First-principles data

We ran PBEsol on Cr1 Fe1 Si1 V1 [#216] and found that its C12 is 183.7 GPa, its C44 is 142.5 GPa, its highest spin moment of any atom is 0.659 μ_B, its Poisson's ratio (Hill) is 0.288, its longitudinal wave speed c_L in a polycrystal is 7.781 km/s and its polycrystalline transverse sound velocity is 4.249 km/s.
When MnTe [F-43m] is calculated with LDA (remark: not the ground state), the C12 is 28.24 GPa, the C44 is 10.32 GPa, the highest spin moment of any atom is 3.841 μ_B, the Poisson's ratio (Hill) is 0.383, the longitudinal wave speed c_L in a polycrystal is 2.793 km/s and the polycrystalline transverse sound velocity is 1.217 km/s. In the lab, MnTe (F-43m) shows a C12 of 31 GPa (film, Brillouin light scattering) and a C44 of 14.7 GPa (film, Brillouin light scattering). In the lab, MnTe (P63/mmc) shows an ordered moment of 4.62 μB (single crystal, for Mn, 2 K, single-crystal neutron diffraction). In the lab, MnTe (hexagonal, P63/mmc) shows a longitudinal speed of sound of 3.32 km/s (306 K, in 40 kOe magnetic field) and a transverse speed of sound of 1.83 km/s (81 K, in 40 kOe magnetic field).